DFT results

compound  symmetry  lab value  functional  remark  result
Cr1 O3 Pr1  Pnma, orthorhombic  Cr1 O3 Pr1 (Pm-3m): volume = 11.77 Å³/atom (diffraction)  r2SCAN+U  -  volume per atom 11.7 Å^3/atom
ordered Ba1.5Sr0.5Si  Pmc21, orthorhombic  -  r2SCAN+SOC  The undoped crystal's own electrons and holes change the coefficient by 10 μV/K or more up to 10¹⁹ per cm³ at 600 K and up to 10²⁰ at 900 K, and the second set's often at heavier doping and lower temperature too. Those values, of which some even have their sign reversed, hang on the gap, and on giving electrons and holes the same relaxation time. r2SCAN usually makes a gap too narrow. HSE06 gives these bands a gap of 0.60 eV  conductivity-to-relaxation-time ratio (undoped, c direction, 300 K) 0.00040 ×10¹⁸ per Ω m s; conductivity-to-relaxation-time ratio (undoped, c direction, 600 K) 0.068 ×10¹⁸ per Ω m s; conductivity-to-relaxation-time ratio (undoped, c direction, 900 K) 0.52 ×10¹⁸ per Ω m s
Ba1 O6 Ta2  Pmma, orthorhombic  Ba1 O6 Ta2 (orthorhombic): band gap = 4.1 eV  HSE  -  calculated VBM–CBM gap 4.06 eV
Al1 Dy2 O5 Rb1  R32, rhombohedral  -  r²SCAN  -  heat of formation -3.36 eV atom⁻¹
Cu1 F6 Ga1 Tl1  C2, monoclinic  -  HSE  -  calculated lowest direct bandgap 4.15 eV; calculated energy gap including spin-orbit interaction 4.11 eV
strontium titanate (110) (Pm-3m)/aluminum phosphide (110) (F-43m) interface  -  -  r2SCAN+rVV10  -  work per unit area to separate the interface into two free surfaces 1.72 J/m^2; shortest distance across the interface 1.83 Å; interface dipole potential -1.94 eV
As2 O7 Zn2  C2/c, monoclinic  -  DD-RSH-CAM+SOC  -  calculated VBM–CBM gap 6.48 eV
Pt3 S6 Se4 V2  P3m1, trigonal  -  r2SCAN+D3(BJ)  -  magnetization M 0.15 Bohr magnetons per atom